With r²SCAN, we obtain for V4ZnGe3 in I4/mcm a cell volume per atom of 14 Å^3/atom.
With r²SCAN, we obtain for CoMnVN3 in Cm an energy relative to competing phases of 79 meV per atom.
With PET-OMAD-S+D3(BJ) (machine-learned potential), we obtain for the (010) surface of Sb4Se3Te3 in C2/m (8.3 Å film) a surface energy σ of 0.7 J m-2.
With r²SCAN, we obtain for NdAuSb in P63/mmc (remark: 4f moments left out) a net magnetic moment μ of 0.0 Bohr magnetons per atom.
With PBEsol+DMFT at 600 K with a fixed double counting, paramagnetic, we obtain for C15 HfFe2 in Fd-3m (double counting: fixed, kelvin: 600) an Eg (DMFT, paramagnetic) of 0.0 eV, a correlation-induced mass enhancement calculated with DMFT of 2.1, a DMFT electronic specific heat coefficient per formula unit of 33.6 mJ/(mol K²), a max. long-lived local moment mz (DMFT, PM phase) of 0.9 μB and a maximum instantaneous local moment along a single axis (DMFT) of 2.02 μB.
With r²SCAN, we obtain for K5IO6 in P31m a net magnetic moment μ of 0.0 Bohr magnetons per atom.
Calculations on Cu8SbAs3 in Amm2 (+0.5% (010) biaxial strain) with PET-OMAD-S (machine-learned potential) yield a cell volume per atom of 14 Å^3/atom.
With r²SCAN, we obtain for Ta2NbN3 in R32 (biaxially strained by +3.6% in the (0001) plane, cell otherwise fixed) an average distance from each atom to its closest neighbor of 2.267 Å, a shortest N–X distance (X in the first shell) of 2.264 Å and a distance from N to its farthest first-shell neighbor of 2.284 Å.
With r²SCAN, we obtain for Mn7O8(AsO4) in P-4m2 a density of 4.76 g cm⁻³, an energy relative to competing phases of 168 meV per atom, an E_coh of 4.78 eV/atom and a total density of states (TDOS) at EF of 0.25 per eV per atom.
Experimentally, Zn0.75Mg0.25S (alloy, P63mc) has a band gap of 3.95 eV (film, 300 K, optical transmission). With HSE06@PBE, we obtain for MgZn3S4 in P-43m (-1% (111) biaxial strain) a theoretical smallest valence-to-conduction band gap at the same k-point of 3.389 eV.
With r2SCAN+rVV10, we obtain for KHBOF3 in P21 a density of 2.50 g cm⁻³, an energy relative to competing phases of 24 meV per atom and an E_coh of 4.85 eV/atom.
In experiments on MgFe2O4 (spinel, Fd-3m), the ordered moment is 3.89 μB (for Fe, Fe3+ on tetrahedral A site, 14 mol% Mg on A sites, neutron diffraction). With GGA-PBEsol, we obtain for MgFe2O4 in I41/amd (+2.4% biaxial strain in the (100) plane) a largest atomic spin magnetic moment of 3.704 μB, an E_strain of 9.546 meV per atom and an average in-plane stress (tensile positive) of 6.303 GPa.
In the lab, SiO2 (P42/mnm) shows a volume of 7.77 Å³/atom (diffraction). Calculations on stishovite (SiO2) with LDA yield a cell volume per atom of 8 Å^3/atom.
Calculations on Rh2B in Pnma with r²SCAN yield a net magnetic moment μ of 0.0 Bohr magnetons per atom.
With HSE, we obtain for Ag2AuSbS3 in Cc a theoretical VBM–CBM gap of 2.0 eV.
With r²SCAN, we obtain for ZrPd in P4/nmm a density of 8.78 g cm⁻³, an energy relative to competing phases of 69 meV per atom, an E_coh of 5.51 eV/atom and a total density of states (TDOS) at EF of 0.67 per eV per atom.
Calculations on half-Heusler HfCoSb with PET-OMAD yield a (∂P/∂T)_V at 300 K (MLIP) of 3.52 MPa/K.
With GGA-PBEsol, we obtain for YbNiAl4 in Cmcm a room-temperature resistivity of 11 μΩ cm.
With r²SCAN, we obtain for CaCdS2 in P3m1 a theoretical VBM–CBM gap of 2.1 eV.
With r²SCAN, we obtain for Li3Si in Fm-3m a density of 1.39 g cm⁻³, an energy relative to competing phases of 57 meV per atom, an E_coh of 2.57 eV/atom and a total density of states (TDOS) at EF of 0.33 per eV per atom.
Calculations on tetragonal PbTiO3 (biaxially strained by -3% in the (001) plane, cell otherwise fixed) with LAK (remark: doubtful: it relaxed to a cell whose proportions differ from the given one's by over 8%) yield an E_strain of 25.79 meV per atom and an average in-plane stress (tensile positive) of -10.68 GPa.
Calculations on Mn2TiGa in Fm-3m with r²SCAN yield a net magnetic moment μ of 1.2 Bohr magnetons per atom.
Calculations on half-Heusler TiPtSn in F-43m with GGA-PBEsol yield an isotropic Poisson ratio (VRH) of 0.324, a vL (polycrystal) of 4.756 km/s, a transverse acoustic velocity vT in polycrystalline form of 2.429 km/s and an elastic-constant Debye temperature TD of 301.4 K.
With r²SCAN, we obtain for LiBC3 in Fmmm an E_form of -0.2 eV/atom.
In the lab, EuB6 (Pm-3m) shows a work function of 4.9 eV (thermionic constant term, thermionic emission). Calculations on a EuB6(110) slab in Pm-3m (5.8 Å thick film) with GGA-PBEsol yield a vacuum work function of 5.0 eV.
Calculations on Ta3Ru2IrB3 in Pmma with GGA-PBE yield a bulk modulus K of 294 GPa.
Calculations on MgCuIn in Pnma (wavelength: 633, thickness: 10) with r2SCAN, from the optical spectrum yield a free-carrier plasma frequency ωp of 5.28 eV.
With vdW-DF-cx, we obtain for Tl2SbF5 in P4mm an E_form of -2.0 eV/atom.
Calculations on CuCr2O4(SO4)2 in P-1 with r²SCAN yield a cell volume per atom of 13 Å^3/atom.
Calculations on Li2BeSi in P63/mmc with GGA-PBE yield a density of 1.53 g cm⁻³, an energy relative to competing phases of -7 meV per atom, an E_coh of 3.08 eV/atom and a total density of states (TDOS) at EF of 0.10 per eV per atom.
Calculations on the point defect V_Sb^× (site 2 of 2) in GeSb2Se4 in R3m (28 atoms per supercell, pure elements as reference) with PET-MAD-S 1.6 (machine-learned potential) (remark: doubtful: it includes the strain energy of another functional's geometry) yield a formation energy of 0.3 eV.
Calculations on RhCuAg2 in P4/mmm with GGA-PBEsol yield a frequency of the lowest Γ-point optical mode (negative values denote imaginary frequencies) of 93.97 1/cm.